DFT results

formula; symmetry; case; method; remark; result; experimental value
monoclinic AgAsO5Ti; C2/c, #15; -; r2SCAN+SOC; The holes are so heavy that they may hop rather than move in bands, which the calculation assumes; S_undoped(900 K) -725 μV/K; -
P4/mmm MnIr(112) on Pnma YAlO3(001); -; -; r2SCAN+rVV10; this method failed a lab check: work of separation; interfacial work of separation 2.08 J/m2; -
orthorhombic BeSe2Zn; Pmc2_1, #26; -; r²SCAN; -; "hole effective mass along a 0.29 m_0; effective hole mass along the crystallographic c axis 1.5 m_0; hole eff. mass (b direction) 1.5 m_0"; -
orthorhombic PaS4Sr2; Pbam, #55; -; r2SCAN+rVV10; -; Pa-site μ_spin magnitude (incl. SOC) 0.84 μ_B; -
rhombohedral copper hydrogen phosphate; R-3, #148; -; r²SCAN; -; "modulus of rigidity (G) 30.0 GPa; Young's modulus E 73.5 GPa; Poisson coefficient 0.22; theoretical density 3.21 g/cc; bulk modulus 42.1 GPa; elastic anisotropy index Aᵁ 0.58"; -
triclinic La2MgO8RuSr2; P-1, #2; -; r²SCAN; -; "11 component of the elastic stiffness tensor in Voigt notation 247 GPa; 12 component of the elastic stiffness tensor in Voigt notation 92.3 GPa; 13 component of the elastic stiffness tensor in Voigt notation 89.4 GPa; 22 component of the elastic stiffness tensor in Voigt notation 238 GPa; 23 component of the elastic stiffness tensor in Voigt notation 54.9 GPa; 33 component of the elastic stiffness tensor in Voigt notation 246 GPa"; -
tetragonal BaMg4Si3; P4/mmm, #123; -; r²SCAN; -; atomic volume 22.8 Å3/atom; volume = 22.90 Å³/atom (293 K, diffraction)
tetragonal BLiO4Si; I-4, #82; -; r²SCAN; -; "Raman shift Δν̃ of the most intense peak 522 1/cm; Raman peak area percent (strongest line) 69; Raman efficiency dS/dΩ of the most intense line 43 ×10⁻⁹ per cm per sr; differential Raman cross section per unit volume summed over all lines 62 ×10⁻⁹ per cm per sr; mean optical dielectric constant 2.61"; -
monoclinic Cu2HgSeSiTe3; Cm, #8; holes; r2SCAN+SOC; The undoped crystal's own electrons and holes change the coefficient by 10 μV/K or more up to 10¹⁸ per cm³ at 300 K, up to 10¹⁹ at 600 K and up to 10²⁰ at 900 K, and the second set's often at heavier doping and lower temperature too. Those values, of which some even have their sign reversed, hang on the gap, and on giving electrons and holes the same relaxation time. r2SCAN usually makes a gap too narrow. HSE06 gives these bands a gap of 0.59 eV; "maximum PF/τ at 300 K with a Seebeck coefficient of at least 100 μV/K in magnitude 4.2 ×10¹⁰ W/(m K² s); maximum PF/τ at 600 K with a Seebeck coefficient of at least 100 μV/K in magnitude 21 ×10¹⁰ W/(m K² s)"; -
monoclinic silver(II) nitrate; C2/c, #15; -; r2SCAN+rVV10; -; "ΔE_hull 52 meV/atom; E_coh per atom 3.56 eV/atom; theoretical density 3.16 g/cc"; -
orthorhombic scandium oxyorthosilicate; Cmc2_1, #36; -; r²SCAN; -; electron effective mass 1.95 m_0; -
orthorhombic IrMgO4; Pnc2, #30; at 600 K; r²SCAN; -; "median group velocity of heat-carrying phonons along the direction of lowest thermal conductivity 2.3 km/s; median lifetime of the phonons responsible for heat conduction along the hardest heat-flow direction 13 ps"; -
triclinic copper ultraphosphate; P-1, #2; -; r²SCAN; -; "44 component of the elastic stiffness tensor in Voigt notation 30.8 GPa; 55 component of the elastic stiffness tensor in Voigt notation 27.9 GPa; 66 component of the elastic stiffness tensor in Voigt notation 18.9 GPa; 14 component of the elastic stiffness tensor in Voigt notation -1.4 GPa; 15 component of the elastic stiffness tensor in Voigt notation -2.6 GPa; 16 component of the elastic stiffness tensor in Voigt notation -1.5 GPa"; -
rhombohedral B6Ba7O18Zr; R-3, #148; -; r²SCAN; -; "rms vibrational amplitude of barium along a single axis at T = 0 K 0.039 Å; rms vibrational amplitude of zirconium along a single axis at T = 0 K 0.034 Å; rms vibrational amplitude of boron along a single axis at T = 0 K 0.055 Å; rms vibrational amplitude of oxygen along a single axis at T = 0 K 0.064 Å"; -
rhombohedral LaY2Zr; R3m, #160; -; r²SCAN; -; atomic volume 31.2 Å3/atom; -
tetragonal Bi2Pd9Sn; P4/mmm, #123; -; r²SCAN; -; bulk modulus B0 147 GPa; -
monoclinic CaInPtSn; C2/m, #12; -; r²SCAN; -; "ε″ (interband, 3 eV) 13; ε″ (interband, 5 eV) 6.6"; -
orthorhombic In3Ir2Y2Zr; Amm2, #38; -; r²SCAN; metallic, and in good metals electrons carry most of the heat; "Pugh ratio (K/G) 2.46; compressional wave velocity 4.06 km/s; transverse acoustic velocity 2.08 km/s; average speed of sound 2.33 km/s; Debye characteristic temperature 248 K; κ_min 0.58 W/(m·K)"; -
Ti2PtZn; I4/mmm; -; r²SCAN; -; mean imaginary part of the interband dielectric function from 800 to 2500 nm 36; -
Rb2KYF6; P21/c; -; r²SCAN; -; "11 component of the elastic stiffness tensor in Voigt notation 48.7 GPa; 12 component of the elastic stiffness tensor in Voigt notation 30.8 GPa; 13 component of the elastic stiffness tensor in Voigt notation 24.0 GPa; 22 component of the elastic stiffness tensor in Voigt notation 52.6 GPa; 23 component of the elastic stiffness tensor in Voigt notation 20.9 GPa; 33 component of the elastic stiffness tensor in Voigt notation 56.9 GPa"; -
Li3Mg; Fm-3m; -; GGA-PBEsol; -; "stiffness matrix element C44 15.70 GPa; Poisson's ratio (Voigt–Reuss–Hill average) 0.343"; -
zinc blende Si0.5Ge0.5; -; As at the Si position complexed with As at the Si position, an ordered alloy; HSE; "As_Si–As_Si(+2) can rearrange into a lower defect; As_Si–As_Si can rearrange into a lower defect"; M_tot (q = +2) 0 μ_B; -
tetragonal Co5Pt; P4/mmm, #123; -; r2SCAN+SOC; -; spin-only saturation magnetization μ₀M_s 1.64 T; -
orthorhombic O6PSr3; Cmc2_1, #36; -; r2SCAN and HSE06; -; "maximum longitudinal piezoelectric modulus e 0.52 C/m2; max. longitudinal piezo coefficient d 4.6 pC/N; highest piezoelectric d constant for shear deformation 5.8 pC/N; hydrostatic charge coefficient dh (absolute value) 6.5 pC/N; effective g33 along the optimum direction 47.3 mV m/N; (k_t²)_max 2.2 %"; -
orthorhombic C2SbSc4; Cmcm, #63; -; r²SCAN; -; "plasma frequency 2.04 eV; RMS Fermi velocity 2.88 ×10⁵ m/s; resistivity–mean free path product (ρλ) 42.8 ×10⁻¹⁶ Ω m²; smallest principal plasma frequency 0.84 eV; largest principal value of ωp 3.31 eV; resistivity × MFP along the best axis 18.5 ×10⁻¹⁶ Ω m²"; -
hexagonal Hf2Pt3Zr3; P6_3/mcm, #193; -; isotropic Eliashberg theory in r2SCAN; -; isotropic Eliashberg Tc 3.7 K; -
tetragonal Ba2CaGa; P4/mmm, #123; -; r²SCAN; -; "mean Bader basin volume V_Bader of Ba 36.0 Å^3; mean Bader basin volume V_Bader of Ca 58.9 Å^3; mean Bader basin volume V_Bader of Ga 43.8 Å^3"; -
tetragonal CeGeHMg; P4/nmm, #129; -; HSE; -; calculated energy band gap 0.00 eV; -
rhombohedral O2PdRh(0001) slab; R-3m, #166; terminated by O over Rh; r²SCAN; -; work function Φ 7.17 eV; -
orthorhombic MoNi2; Cmcm, #63; on the lattice of MoRh2; r2SCAN+rVV10; -; calculated energy band gap 0.00 eV; -
monoclinic F6LaMo; C2/m, #12; -; r2SCAN+U; -; theoretical density 5.08 g/cc; -
orthorhombic Mn2NiSn3; Cmmm, #65; -; r²SCAN; -; "Ni quadrupolar coupling constant CQ (absolute value) 12.7 MHz; frequency of the uppermost Ni NQR line 6.60 MHz"; -